Simulation summary

1. Li₂TiMoO₆ (space group R3): r²SCANh (remark: without LO-TO splitting) maximum zone-center phonon frequency (no LO-TO splitting) 853 cm-1
2. CaNi0.25Fe0.75Si2O6 (space group C2/c), random alloy: r²SCAN+U ΔE_mix 0.6 meV atom⁻¹, interaction parameter Ω 0.031 eV per shared site, ρ 3.69 g/cc, relative volume of mixing ΔV_mix/V_Vegard 0.0 %
3. Hf2Fe (space group I4/mcm): DFT (r2SCAN) Hf 5d orbital occupancy per atom 3.1, centre of gravity of the occupied Hf 5d states with respect to the Fermi energy -1.77 eV, Fe 3d orbital occupancy per atom 6.9, centre of gravity of the occupied Fe 3d states with respect to the Fermi energy -1.65 eV
4. C₄H₁₂Si (space group Pnma): r²SCAN+rVV10 shifted to the HSE06 gap long-wavelength refractive index 1.54, optical dielectric constant 2.36, refractive index at a wavelength of 589 nm 1.55, Δn(λ → ∞) 0.002, birefringence (λ = 589 nm) 0.002, Abbe number (ν_d) 58
5. Ni₃O (space group P6₃22), in the Ni₃N lattice: DFT (r2SCAN) DOS within ~0.2 eV of E_F 0.869 states/eV per atom, near-E_F spin polarization -75.83 %, maximum local spin moment 0.894 μ_B
6. Sc₆SeO₁₂ (space group R3̄), 300 K: DFT (r2SCAN) median free path of the heat carriers 34 nm, thermal-conductivity-weighted median phonon group velocity 4.6 km s⁻¹, thermal-conductivity-weighted median phonon lifetime 6.7 ps
7. BN (space group F-43m): PBE+D3 lattice parameter along the a axis 3.607 Å; vs measured: a = 3.615 Å (zinc blende, high-pressure form)
8. Y3CuO6 (space group P-1), element: O, hole: whole: r²SCAN, with a whole hole O K-edge E_0 (first inflection, FCH) 528.3 eV, position of the first O K-edge XANES peak (full core hole) 528.67 eV, O K-edge XANES first-peak cross section (full core hole) 0.375 Mb, position of the most intense feature in the oxygen K-edge spectrum calculated with a full 1s hole 536.4 eV
9. ordered Hg₀.₅Cd₀.₅S (space group R3m): r²SCAN+rVV10 avg. Bader charge (Hg) 0.59 e, avg. Bader charge (Cd) 0.93 e, avg. Bader charge (S) -0.76 e
10. cubic antiperovskite Sr₃AsN: r²SCAN+rVV10 formation energy from the elements -1.1 eV/atom
11. Fe₂Co₅Si (space group Pbam): DFT (r2SCAN) calculated bandgap energy 0.0 eV
12. Ba₂Au₃In₅ (space group Ibam): DFT (r2SCAN) formation energy from the elements -0.6 eV/atom
13. Ge3SeS2 (space group P21/m), holes: HSE06 + SOC S (300 K, doping 1e+18 cm⁻³) 475 μV K⁻¹, S (300 K, doping 1e+19 cm⁻³) 279 μV K⁻¹, S (300 K, doping 1e+20 cm⁻³) 105 μV K⁻¹, S (300 K, doping 1e+21 cm⁻³) 30 μV K⁻¹
14. Fe₂Ir₃Zn (1 0 1) surface (space group P4/mmm), 10.4 Å thick film: DFT (PBEsol) surface energy γ 2.7 J/m^2
15. Cd₂Pd₆B (space group Fm3̄m): DFT (PBEsol) ρ 10.97 g/cc, mean NN distance 2.245 Å, lattice parameter along the a axis 8.089 Å, mean bond length between the Cd site and its 12 nearest neighbours 2.860 Å
16. P42/mnm IrO2(101) on P63/mmc Ti(10-11): r²SCAN+rVV10 ideal work of separation (W_sep) 7.44 J/m^2, shortest interatomic distance across the interface 1.84 Å, contact potential 1.36 eV
17. MgS₂O₇ (space group P1̄): hybrid DFT (HSE06) calculated bandgap energy 7.9 eV
18. Ag₂MgNiF₆ (space group Fm3̄m): hybrid DFT (HSE06) optical dielectric constant 2.57, refractive index 1.60, Δn 0.000, below-gap reflectance 0.054, optical polarizability 9.97 Å³ per formula unit
19. Sc₅PdAl₄ (space group P4/mmm): DFT (r2SCAN) shortest Sc–Pd distance 2.86 Å, shortest Sc–Al distance 2.92 Å
20. alpha-quartz GeO₂, interstitial H atom adjacent to substitutional Hf on the Ge site (Hᵢ–Hf_Ge): hybrid DFT (HSE06) pairing energy for (Hf_Ge-Hᵢ)⁺ formed from Hf_Ge⁰ + Hᵢ⁺ (energy cost of separating the pair) 0.26 eV
21. HfCrGe (space group I4/mmm): DFT (r2SCAN) unsigned quadrupole coupling constant (QCC) of Cr 5.40 MHz, highest NQR transition frequency for Cr 2.72 MHz, main component V_zz of the EFG tensor at Ge 2.36 ×10²¹ V/m², η_Q(Ge) 0.00, unsigned quadrupole coupling constant (QCC) of Ge 11.2 MHz, highest NQR transition frequency for Ge 1.86 MHz
22. wurtz-stannite Cu₂CdSnS₄, vacancy on the Cu sublattice (V_Cu), under the most favorable growth conditions for the defect: r²SCAN with HSE06 band edges formation energy (E_F = E_g/2) 0.55 eV
23. Ti₂N (210)/SrS₂ (112) interface: r²SCAN+rVV10 with HSE06 band edges (remark: this method failed a lab check: a barrier's change between two metals on one substrate) barrier height Φ_Bn 0.859 eV, barrier height Φ_Bp 1.52 eV
24. Rb3Tl3PbCl8 (space group R-3m): r²SCAN+rVV10 effective mass of holes in the a–b plane 12 m_e, effective mass of holes in the c direction 8.3 m_e
25. Mn₂Ti₃O₈ (space group C2/m): r²SCAN+U shifted to the HSE06 gap direct optical absorption onset E_onset at 1 μm⁻¹ 3.37 eV, calculated absorption onset relative to the band gap 0.42 eV, direct optical absorption onset E_onset at 10 μm⁻¹ 3.82 eV, α at 589 nm (direct transitions only) 0.00 per μm, maximum theoretical PV efficiency for a 0.5-micrometer-thick absorber (direct absorption only) 2.5 %
26. Sr7GeN6 (space group Pbcn), interstitial N: r²SCAN with HSE06 band edges (remark: further charges may be stable) N_unpaired (q = +3) 0.00, N_unpaired (q = +1) 2, N_unpaired (q = 0) 1
27. NiPt₆Cu₅ (space group P2/m): DFT (r2SCAN) Ni 3d orbital occupancy per atom 8.6, centre of gravity of the occupied Ni 3d states with respect to the Fermi energy -2.25 eV, Pt 5d orbital occupancy per atom 9.1, centre of gravity of the occupied Pt 5d states with respect to the Fermi energy -3.14 eV, Cu 3d orbital occupancy per atom 9.7, centre of gravity of the occupied Cu 3d states with respect to the Fermi energy -2.39 eV
28. L10 NiCu: DFT (r2SCAN) shear modulus 71 GPa, Young's modulus E 189 GPa; vs measured: Cu0.5Ni0.5 (alloy, Fm-3m): Young's modulus 200 GPa (film, homogeneous annealed foil, (111) texture, in-plane, microtensile test)
29. Fe₂In₃ (space group P3̄m1), +2% biaxial strain parallel to (0001), zero out-of-plane strain: PBEsol+SOC magnetic moment per atom 0.9 Bohr magnetons per atom
30. Sr₂(O₂)Br₃ (space group C2/m): r²SCAN+rVV10 largest magnetic moment from the spin density integrated over an atomic sphere 0.32 μ_B
31. CdTe (110) with an AgI (110) overlayer: r²SCAN+rVV10 with HSE06 band edges (remark: not checked against measurements) valence-band offset (film minus the substrate) -0.34 eV, conduction-band offset (film minus the substrate) 0.65 eV
32. GeSe2 (space group I-42d), +3% biaxial strain in the (110) plane: DFT (r2SCAN) lattice parameter along the a axis 5.968 Å, lattice parameter c 9.816 Å, ρ 4.387 g/cc, mean NN distance 2.378 Å, minimum first-shell distance around Ge 2.378 Å, d_max from Ge to its first coordination shell 2.382 Å; vs measured: unstrained GeSe2 (I-42d): a = 5.731, c = 9.691 Å (powder X-ray diffraction); unstrained GeSe2 (layered, α-GeS2 type, P21/c): density 4.39 g/cm³